Compound & Symmetry & System & Theory & Remark & Result & measured \\
\hline
SrCrO4 & I41/a & O vacancy & r2SCAN with HSE06 band edges & further charges may be stable & number of unpaired electrons per defect of charge +2 0.00; number of unpaired electrons per defect of charge +1 1 & - \\
Na$_{3}$SnSi$_{3}$O$_{9}$F & C2/m & - & r2SCAN & - & elastic constant C$_{46}$ 5.6 GPa & - \\
RbAuBr$_{3}$ & C2/m & mobile electrons & HSE06 with spin–orbit coupling & - & S (900 K, doping 1e+18 cm⁻³) -305 uV/K; S (900 K, doping 1e+19 cm⁻³) -356 uV/K; S (900 K, doping 1e+20 cm⁻³) -171 uV/K; S (900 K, doping 1e+21 cm⁻³) -55 uV/K & - \\
Ba2CdB2O6 & C2/m & - & LDA & - & V/N 12.9 Å³/atom & - \\
stannite-type Cu$_{2}$MnGeTe$_{4}$ & - & - & r2SCAN+rVV10 & - & rms atomic displacement of copper per Cartesian direction at 298 K 0.136 Å; rms atomic displacement of manganese per Cartesian direction at 298 K 0.129 Å; rms atomic displacement of germanium per Cartesian direction at 298 K 0.107 Å; rms atomic displacement of tellurium per Cartesian direction at 298 K 0.112 Å & - \\
Zr$_{5}$Sn$_{3}$N & P6$_{3}$/mcm & - & r2SCAN & - & density of states at the Fermi level 0.50 per eV per atom & - \\
AgInS2 & Pna21 & - & derived from a search for surface states (r2SCAN) & may differ on a face or cut of like energy & bulk bandgap retention at the surface with a semilocal functional 100 % & - \\
amorphous O-Zr-Si (16.7 at.% Zr and 16.7 at.% Si, balance O) & - & Si-site As, ⟨…⟩ over sites & r2SCAN & the same calculation in HSE06 failed its lab check; a learned potential made the glass & trap level E$_{t}$ − E$_{v}$ (+1/0) 2.97 eV; trap level E$_{t}$ − E$_{v}$ (0/-1) 1.28 eV; trap level E$_{t}$ − E$_{v}$ (+1/-1) 2.13 eV & - \\
TiTaPd$_{6}$ & P6$_{3}$/mmc & - & r2SCAN & - & volumetric mass density 11.99 g/cm³; E$_{coh}$ 5.18 eV per atom; total DOS at the Fermi energy 0.343 per eV per atom & - \\
Ti$_{2}$Pd$_{3}$Pt$_{3}$ & P6$_{3}$/mmc & - & r2SCAN & - & Ti 3d projected DOS at the Fermi level (states/eV per Ti atom) 0.27; Pd 4d projected DOS at the Fermi level (states/eV per Pd atom) 0.14; Pt 5d projected DOS at the Fermi level (states/eV per Pt atom) 0.16 & - \\
Hg3ZnSTe3 & R3m & +5.4% shear strain between [11-20] and [0001] & PBEsol & doubtful: the gap is so narrow that the bands may be crossed or inverted & calculated bandgap 0.10 eV & - \\
ordered Ge$_{0.3125}$Si$_{0.6875}$ & P1 & Ge-site N, crystallographic site 1a located at 0.0, 0.87, 0.37 & r2SCAN with HSE06 band edges & - & trap level E$_{t}$ − E$_{v}$ (+1/0) 0.02 eV; trap depth E$_{c}$ − E$_{t}$ (+1/0) 1.06 eV; trap level E$_{t}$ − E$_{v}$ (0/-1) 0.68 eV; trap depth E$_{c}$ − E$_{t}$ (0/-1) 0.40 eV & - \\
Bi$_{5}$Ru$_{2}$O$_{12}$ & C2/m & - & r2SCAN & - & energy offset ΔE to the next same-spin valence band 0.00 eV & - \\
YTl$_{2}$ (100) & Cmmm & - & r2SCAN & - & vacuum work function 3.58 eV & - \\
yttrium borate (YBO$_{3}$) & R$\bar{3}$c & - & HSE06 & - & calculated direct band gap 7.06 eV; volumetric mass density 4.14 g/cm³; energy relative to competing phases 35 meV atom⁻¹ & - \\
BaAg2SnSeS3 & P1 & holes & HSE06 with spin–orbit coupling & - & S (300 K, doping 1e+18 cm⁻³) 389 uV/K; S (300 K, doping 1e+19 cm⁻³) 200 uV/K; S (300 K, doping 1e+20 cm⁻³) 63 uV/K & - \\
Ir4GeSi3 & Pm & - & r2SCAN & - & colour parameter L* 67; color coordinate a* -1; color parameter b* -7; CIELAB chroma C* 7 & - \\
NbRhAu & I4mm & - & HSE06 & doubtful: it includes the strain energy of another functional's geometry & E$_{f}$ -0.41 eV per atom & - \\
calcite-type FeBO3 & R-3c & - & HSE06+D3 & D3 may have made this false & V/N 8.8 Å³/atom & volume 8.95 Å³/atom (diffraction) \\
ordered Sr$_{0.5}$Ca$_{0.5}$Sn$_{2}$ & F$\bar{4}$3m & - & r2SCAN & - & wavelength of the dip in reflectivity 420 nm; minimum reflectance of the dip 50 % & - \\
SrFeGe$_{3}$ & I4mm & - & r2SCAN & - & product of resistivity and electron mean free path along the least favourable axis 69.7 ×10⁻¹⁶ Ω m² & - \\
MgAu$_{7}$Al$_{2}$ & I4/mmm & - & r2SCAN & - & K$_{0}$ 121 GPa & - \\
Co$_{5}$Rh & Amm2 & - & r2SCAN & - & Bader volume averaged over Co sites 10.7 Å3; Bader volume averaged over Rh sites 14.4 Å3 & - \\
VMoNi & P4/nmm & - & r2SCAN & - & magnetic moment per atom 0.00 μB per atom & - \\